Within DFT (r2SCAN), MnIr4Ga3 (space group Pmmm) is found to have a cell volume per atom of 13.9 Å3/atom.
Within SevenNet-0 (machine-learned potential), In5C3N (space group P63mc) is found to have a cell volume per atom of 16.7 Å3/atom.
BaCoIO6 (space group P312) was studied in DFT (r2SCAN), where its cell volume per atom equals 14.3 Å3/atom.
Within r2SCAN+rVV10, CsMgScS3 (space group Cmcm) is found to have a cell volume per atom of 25.8 Å3/atom.
TaPd2 (space group Immm) was studied in hybrid DFT (HSE06), where its cell volume per atom equals 15.5 Å3/atom. As measured, it has a volume of 15.36 Å³/atom (diffraction).
Ba2HfIrO6 (space group P63/mmc) was studied in DFT (r2SCAN), where its cell volume per atom equals 14.1 Å3/atom.
Mg2SnTe4 (space group I-42m) was studied in WC, where its cell volume per atom equals 34.3 Å3/atom.
CsTlIn2Cl4 (space group P2/m) was studied in BLYP, where its cell volume per atom equals 39.2 Å3/atom.
IrAgNi2Al4 (space group R-3m) was studied in DFT (LDA), where its cell volume per atom equals 12.8 Å3/atom.
Cs4Ge(P2Se6)2 (space group Pca21) was studied in BLYP (remark: it relaxed far from the starting structure), where its cell volume per atom equals 41.8 Å3/atom. Experimentally, it has a volume of 32.01 Å³/atom (293 K, diffraction).
Within DFT (r2SCAN), SrAuIn5 (space group P4/mmm) is found to have a cell volume per atom of 26.0 Å3/atom.
Within DFT-PBEsol, Cs2NaInH6 (space group Fm-3m) is found to have a cell volume per atom of 16.6 Å3/atom.
Within DFT (r2SCAN), CrPd4Pt3 (space group Immm) is found to have a cell volume per atom of 14.9 Å3/atom.
WRu3CoSi5 (space group P4mm) (-1.2% biaxial strain in the (001) plane) was studied in hybrid DFT (HSE06), where its cell volume per atom equals 12.0 Å3/atom.
BaTiS3 (space group Cc) was studied in r2SCANh, where its cell volume per atom equals 23.7 Å3/atom. In experiments on BaTiS3 (P63/mmc), the volume is 22.92 Å³/atom (diffraction).
Within DFT (r2SCAN), Ca7CoN6 (space group Pbcn) is found to have a cell volume per atom of 15.4 Å3/atom.
Within HSE06+D3, SbTe7S16 (space group R-3m) is found to have a cell volume per atom of 23.3 Å3/atom.
wadeite-type Rb2HfSi3O9 was studied in DFT (r2SCAN), where its cell volume per atom equals 14.7 Å3/atom.
Within DFT-PBEsol, Ba2ZrSnO6 (space group P4/mmm) is found to have a cell volume per atom of 14.3 Å3/atom.
Mo3S2Se4 (space group P3m1) was studied in rev-vdW-DF2, where its cell volume per atom equals 20.2 Å3/atom.
LuNb2Al4 (space group I4/mmm) was studied in hybrid DFT (HSE06), where its cell volume per atom equals 18.2 Å3/atom.
C13H13ClCuN2O2 (space group P-1) was studied in r2SCAN+rVV10, where its cell volume per atom equals 9.5 Å3/atom.
ordered ZrS0.2Se1.8 (space group P3m1) (-3% (0001) biaxial strain) was studied in HSE06+D3, where its cell volume per atom equals 24.4 Å3/atom.
BaAg2PtSi (space group I4mm) was studied in optB86b-vdW, where its cell volume per atom equals 21.7 Å3/atom.
PuFe3B2 (space group P6/mmm) was studied in DFT-PBEsol (remark: doubtful), where its cell volume per atom equals 10.4 Å3/atom.
RhBe (space group Pm-3m) was studied in DFT (r2SCAN), where its cell volume per atom equals 10.6 Å3/atom.
ordered In0.5Ga0.5Se (space group R3m) was studied in r2SCAN+D3(BJ), where its cell volume per atom equals 26.9 Å3/atom.
KNa3H2O2Cl2 (space group Pm) was studied in DFT (LDA), where its cell volume per atom equals 15.1 Å3/atom.
BeGe2O5 (space group Pnnm) was studied in DFT (r2SCAN), where its cell volume per atom equals 10.4 Å3/atom.
Ca2SeH2 (space group I4/mmm) was studied in SCAN, where its cell volume per atom equals 16.7 Å3/atom.
La3FeBi (space group R3m) (-1% (0001) biaxial strain) was studied in DFT (LDA), where its cell volume per atom equals 26.8 Å3/atom.
HfTiNS (space group P-3m1) was studied in r2SCAN+SOC, where its cell volume per atom equals 13.3 Å3/atom.